Computed values

Calculations on Li2AgAs (space group No. 194) with r2SCAN yield a net magnetization of 0.0 μB/atom.

Calculations on TlNi2S3 (space group No. 164) with r2SCAN yield a volume per atom of 19 Å³/atom.

With r2SCAN, we obtain for TiTa2NbN4 (space group No. 119) (at the lattice parameters of TiTa2NbC4) a N(E) within ~0.2 eV of EF of 0.473 states/eV per atom.

With PBE, we obtain for CsLiF2 (space group Fd-3m) a volume per atom of 19 Å³/atom. When CsLiF2 (C2/c) is measured, the volume is 17.88 Å³/atom (diffraction).